With PBE+D3(BJ), we obtain for Hᵢ⁰ in aluminum nitride (AlN) (36-atom supercell) a net spin moment of the cell of 1 μB and a largest spin moment on one atom of 0.614 μB.
With PBE, we obtain for Ca2ScTe3 in P63/mcm a density of 4.64 g/cm³, an energy above competing phases of 71 meV/atom, a cohesive energy of 3.95 eV/atom and a states at Fermi level of 0.41 per eV per atom.
With r2SCAN, we obtain for Li₂MgSiS₄ in I-4, no. 82 a density of 1.99 g/cm³, an energy above competing phases of 0 meV/atom and a cohesive energy of 4.01 eV/atom.
Calculations on yttrium ruthenium phosphide (YRu₂P₂) in I4/mmm, no. 139 with PBEsol yield a formation energy of -1.12 eV/atom.
Calculations on B₅H₉ in I4mm, no. 107 with r2SCAN+rVV10 yield a magnetic moment of 0.00 μB/atom.
Calculations on YTiO3 in Pm-3m with PBE yield a density of states within about 0.2 eV of the Fermi level of 0.393 states/eV per atom, a shear modulus (Hill average) of 58.12 GPa, a Young's modulus (Hill average) of 158.2 GPa, an elastic constant C11 of 340.3 GPa, an elastic constant C12 of 114.4 GPa and an elastic constant C44 of 35.99 GPa.
Calculations on PtAu intermetallic in P4/mmm, no. 123 with PET-MAD-S 1.6 (machine-learned potential) (remark: doubtful: it relaxed to a cell whose proportions differ from the given one's by over 8%) yield a volume of 16.5 Å³/atom.
With PBE, we obtain for platinum thallium indium selenide (Pt₃TlInSe₂) in R-3m, no. 166 a volume of 24.0 Å³/atom.
With r2SCAN, we obtain for TiVMn₂Ga intermetallic in I4mm, no. 107 a volume of 14.5 Å³/atom.
Calculations on chalcopyrite-type LiPN₂ (at 5 GPa) with PBEsol yield a lowest optical phonon at the zone centre (negative if imaginary) of 343.4 cm⁻¹, a mean lattice thermal conductivity at 300 K of 52.02 W/(m K), a lattice thermal conductivity across the c axis at 300 K of 50.05 W/(m K), a lattice thermal conductivity along the c axis at 300 K of 55.97 W/(m K) and a mean lattice thermal conductivity at 300 K with a single isotope of each element of 54.47 W/(m K).
Calculations on GaAl3As4 in P-4m2 with PET-OMAD-S (machine-learned potential) yield a bulk modulus of 66 GPa.
With r2SCAN, we obtain for Ni2In-type Co₂Ge (at 20 GPa) a volume of 10.4 Å³/atom.
Calculations on pyrite-type PtAs₂ with the RPA on formation and cohesion (on PBEsol's orbitals) (remark: from grey As) yield a formation energy by the RPA of -0.58 eV per atom. As measured, it has a formation enthalpy of -175.7 kJ/mol (powder, 298 K, torsion effusion decomposition pressures).
Calculations on HoCu3Br6 in R3 with r2SCAN yield a formation energy of -1.04 eV/atom.
With PBEsol+DMFT at 600 K with a fixed double counting, paramagnetic, we obtain for lutetium manganese copper carbide (Lu₁₀Mn₁₂CuC₁₈) in I-43m, no. 217 (double counting: fixed, kelvin: 600) a paramagnet's gap by DMFT of 0.0 eV, a mass enhancement by DMFT of 1.3, an electronic heat capacity coefficient γ by DMFT, per formula unit of 58.8 mJ/(mol K²), a paramagnet's largest lasting local moment along one axis by DMFT of 0.3 μB and a largest instantaneous local moment along one axis by DMFT of 1.94 μB.
Calculations on TiN electrode on a HfO₂/SiO₂ bilayer (1.8 nm/0.4 nm) with an oxygen plane containing 3 nitrogen and a contact plane containing 2 platinum and 2 ruthenium with VASP (PBE) yield a threshold voltage of 0.790 V, a log10 of the gate leakage of -5.87 A/cm², a channel charge of 0.0435 10¹²/cm² and an effective work function of 4.98 eV.